Simulation summary

| Formula | Symmetry | Case | measured | Method | Remark | Result |
|---|---|---|---|---|---|---|
| cubic Sc2O3 | #206 | vacancy–magnesium defect pair (VSc–MgSc) | - | HSE06 | Mg_Sc–v_Sc(-4) may not be converged; shallow levels aren't counted | q_min (most negative stable charge) -4 e |
| Bi2B8O15 | P-1 | - | - | r²SCAN | - | distance to the convex hull 10 meV atom⁻¹; atomisation energy per atom 6.21 eV/atom; ρ 4.11 g/cc; formation energy with SOC -2.305 eV/atom |
| HfTiFe4 | #216 | - | - | r²SCAN | - | interband ε_2 at 0.5 eV 21; interband ε_2 at 0.75 eV 34; interband ε_2 at 1 eV 38; interband ε_2 at 1.25 eV 37; interband ε_2 at 1.5 eV 34; interband ε_2 at 2 eV 32 |
| SrBi2O6 | #162 | sodium at the bismuth position (NaBi), 1 in 6 | undoped SrBi2O6 (P-31m): optical gap 2.0 eV (diffuse reflectance) | vdW-DF-cx | - | calculated largest spacing between adjacent energy levels near the Fermi level 0.907 eV; calculated gap between the highest occupied and lowest unoccupied levels 0.000 eV |
| RbCrP2Se4S3 | #5 | - | - | HSE06 | - | calculated E_g (direct) 2.69 eV |
| CuTlO2 | #166 | - | - | rev-vdW-DF2 | - | V/N 15.7 Å^3/atom |
| Ag4BiF10 | I4/m | - | - | HSE06 | - | calculated single-spin-channel band gap 5.30 eV |
| C5H9N9 | #11 | - | volume 9.32 Å³/atom (200 K, diffraction) | r2SCAN+rVV10 | - | V/N 8.6 Å^3/atom |
| (1 0 0) β-NiAl surface | - | terminated by Ni over Al | NiAl (CsCl structure (B2), Pm-3m): work function 4.81 eV ((110) face, photoemission low-energy cutoff) | r²SCAN | - | work function φ 4.65 eV |
| YPtSb | F-43m | at 300 K | - | r²SCAN | - | frequency ω at which the normalized cumulative κ_L reaches 50% 43 cm⁻¹; frequency ω at which the normalized cumulative κ_L reaches 90% 126 cm⁻¹ |
| MnS2O6F2 | P-3 | - | - | HSE06 | - | largest absolute integrated magnetization in any Mn atomic sphere 4.31 Bohr magnetons |
| C10H8N2O2S | #2 | - | - | HSE06 | - | calculated E_g (direct) 3.70 eV; calculated energy gap including spin-orbit interaction 3.66 eV |
| BeMnO2 | #122 | on the lattice of BeMgO2 | - | PBEsol | - | magnetization M 1.25 μ_B/atom |
| purple plague (AuAl2) | - | - | - | r2SCAN, from the Fermi surface | - | average plasma frequency ω_p 7.77 eV |
| Ag2CuAsO4 | #1 | - | - | r²SCAN | - | frequency ω of the strongest infrared-active mode 824 cm⁻¹; intensity of the strongest infrared line 497 km/mol; total IR intensity 3304 km/mol; max. polar LO freq. 855 cm⁻¹ |
| AgIF6 | #225 | - | - | r²SCAN | - | calculated lowest direct energy gap with spin–orbit effects 2.58 eV |
| Ba2AgTeO6 | #87 | - | - | r²SCAN | - | electron density-of-states effective mass 5.9 m_0; effective density of states in the conduction band at 300 K 3.6e+20 cm⁻³; E(next same-spin CB) − E(lowest CB) 2.86 eV; valence-band hole effective mass 3.3 m_0; hole DOS mass m_dh 6.9 m_0; effective DOS N_v (T = 300 K) 4.5e+20 cm⁻³ |
| WSi2C3 | #186 | - | - | MS-PBEl | - | enthalpy of formation 0.17 eV/atom |
| KCdInCl6 | #149 | on the lattice of RbCdInCl6 | - | PBEsol | - | elastic constant C33 11.81 GPa; elastic constant C44 4.27 GPa; ν_VRH 0.300; longitudinal sound velocity v_l (polycrystalline) 2.659 km/s; S-wave velocity of the polycrystalline material 1.420 km/s; elastic-constant Debye temperature T_D 150.4 K |
| KCaInCl6 | #163 | - | - | HSE06 | - | calculated energy gap 5.36 eV |
| PdPtSi | #216 | - | - | PET-OMAD-S (machine-learned potential) | - | longitudinal sound velocity v_l (polycrystalline) 4.553 km/s; S-wave velocity of the polycrystalline material 1.833 km/s; elastic-constant Debye temperature T_D 250.1 K |
| a-SiO2-Al2O3-Y2O3 (16.7 mol% Al2O3 and 16.7 mol% Y2O3, balance SiO2) | - | - | - | r2SCAN+rVV10 | a learned potential made the glass | mass density 3.291 g/cc; E 92.2 GPa; average coordination number of the cations 4.73; avg. bond length 1.909 Å; ΔE_form -3.24 eV/atom |
| (1 0 3) β-BaCu2S2 surface | - | - | - | r²SCAN | - | surface energy 0.45 J/m² |
| K2BaPuF8 | #119 | - | - | HSE06 | - | calculated energy gap 3.92 eV |